First-principles data

formula	symmetry	case	method	atomic volume [Å³ per atom]	lab value
MoSi<sub>2</sub>CN<sub>3</sub>	R3m	-	r2SCAN meta-GGA	10.9	-
Pd<sub>5</sub>Ti<sub>3</sub>	Cmmm	-	r2SCAN meta-GGA	15.1	-
Ru<sub>3</sub>PtZr<sub>2</sub>Si<sub>4</sub>	P-4m2	-	PET-OMat-S (machine-learned potential)	15.9	-
PbGeO4	P21/c	-	WC	11.0	-
Bi<sub>4</sub>Te<sub>3</sub>	R-3m	-	rev-vdW-DF2	35.0	-
ZnCa<sub>12</sub>Sr<sub>3</sub>	P4/mmm	-	r2SCAN meta-GGA	42.6	-
Ru<sub>2</sub>NiScB	P4/mmm	-	r2SCAN meta-GGA	12.9	-
scheelite-type VGdO<sub>4</sub>	-	-	r2SCAN meta-GGA	12.2	VGdO4 (I41/amd): volume 13.86 Å³/atom (293 K, diffraction)
Ce2Ir3PdSi4	P-4m2	-	DFT (PBEsol)	16.8	-
Np<sub>3</sub>LaCs<sub>2</sub>O<sub>12</sub>	C2/m	-	r2SCAN+U	19.4	-
In<sub>2</sub>MgRh<sub>3</sub>	P-3m1	-	DFT (PBEsol)	15.7	-
Hf<sub>44</sub>YB<sub>90</sub>	Cmmm	-	r2SCAN meta-GGA	9.9	-
Mg<sub>0.733</sub>Ca<sub>0.267</sub>CN<sub>2</sub>	R-3m	disordered solid solution	r2SCAN meta-GGA	11.7	-
MoW<sub>2</sub>S<sub>2</sub>Se<sub>2</sub>Te<sub>2</sub>	P3m1	biaxially strained by -1.5% in the (0001) plane	r2SCAN+D3(BJ)	21.2	-
Fe<sub>6</sub>MoTi<sub>2</sub>	R-3m	-	r2SCAN meta-GGA	13.2	-
C<sub>16</sub>H<sub>12</sub>O<sub>2</sub>S<sub>9</sub>	P-1	-	r2SCAN+rVV10	12.4	volume 12.78 Å³/atom (150 K, diffraction)